Simulation summary

Within DFT-r2SCAN, a (0001)-oriented surface of pyrophanite (manganese titanate) (space group R-3, rhombohedral) is found to have a surface ionization energy of 4.19 eV.
Within r²SCAN + SOC, orthorhombic FrNa5P2 (space group Immm, orthorhombic) is found to have a valence spin splitting of 0.00 meV, a valence spin splitting coefficient α of 0.00 eV Å, a conduction spin splitting of 0.00 meV and a conduction spin splitting coefficient α of 0.00 eV Å.
Within DFT-r2SCAN, orthorhombic Sc5Ir6Al (space group Immm, orthorhombic) is found to have a plasma frequency of 2.19 eV, a rms Fermi velocity of 5.29 ×10⁵ m/s, a resistivity times mean free path of 58.3 ×10⁻¹⁶ Ω m², a lowest plasma frequency of 2.06 eV, a highest plasma frequency of 2.26 eV and a resistivity times mean free path along best axis of 56.8 ×10⁻¹⁶ Ω m².
Within DFT-r2SCAN, the (110) surface of Bi12GeO20 (space group I23) (ending in half a plane of Bi over 3 O) is found to have a surface energy of 0.57 J/m².
Within r²SCAN+U, monoclinic Sc2Cr2O7 (space group C2/m, monoclinic) is found to have an energy above hull of 71 meV/atom and a density of 3.69 g/cm³.
LaMg2GeSi (space group I4mm) was studied in DFT-r2SCAN, where its mean Bader charge (La) equals 1.41 e, its mean Bader charge (Mg) equals 1.50 e, its mean Bader charge (Ge) equals -2.20 e and its mean Bader charge (Si) equals -2.21 e.
Within DFT-r2SCAN, trigonal EuTiSbO6 (space group P312, trigonal) is found to have a site moments (Eu) of 5.97 μB.
10H-SiC (space group P3m1) was studied in PET-MAD-S 1.6 (machine-learned potential), where its volume equals 10.4 Å³ per atom. In the lab, it shows a volume of 10.34 Å³/atom (diffraction).
Within DFT-r2SCAN, the tetragonal NiPdGe(100) surface (space group P4/nmm, tetragonal) (terminated by NiPdGe over NiPdGe) is found to have a tensile surface stress averaged over directions of 1.1 N/m.
S substituting for P in chalcopyrite MgSiP2 (space group I-42d) (1 in 20) was studied in DFT-PBEsol, where its substitution energy equals 0.11 eV.
Within DFT-PBEsol, cubic ordered PdIn1.5Ga0.5 (space group Pn-3m, cubic) is found to have a volume of 20.5 Å³ per atom.
Within r²SCAN+rVV10, amorphous Ta-Ti-Ge-Nb-O (cation ratio Ta:Ti:Ge:Nb = 52:21:20:7) (remark: a learned potential made the glass) is found to have a harmonic heat capacity (500 K) of 0.442 J/(g K) and a harmonic heat capacity (600 K) of 0.460 J/(g K).
Within DFT-HSE06, a randomly substituted solid solution of Mg0.25Zn0.75WO4 (space group P2/c, monoclinic) is found to have a gaps to the conduction edge at other points (near k = (0.26, 0.36, −0.25)) of 4.79 eV and a gaps to the conduction edge at other points (Γ) of 4.93 eV.
monoclinic MnPtS4 (space group C2/m, monoclinic) was studied in r²SCAN+rVV10, where its rms displacement at 298 K (S, a) equals 0.096 Å, its rms displacement at 298 K (S, b) equals 0.079 Å and its rms displacement at 298 K (S, c) equals 0.083 Å.
Within DFT-r2SCAN, rhombohedral La4MgZn2Al (space group R-3m, rhombohedral) (remark: metallic, and in good metals electrons carry most of the heat) is found to have a bulk over shear modulus of 1.89, a longitudinal sound speed of 3.66 km/s, a transverse sound speed of 2.04 km/s, a mean sound speed of 2.27 km/s, a Debye temperature of 223 K and a minimum lattice thermal conductivity of 0.47 W/(m K).
Within DFT-HSE06, monoclinic C6H8Cl4N4Pd (space group P21/c, monoclinic) is found to have a calculated least direct gap of 3.16 eV and a calculated band gap with spin-orbit coupling of 3.02 eV.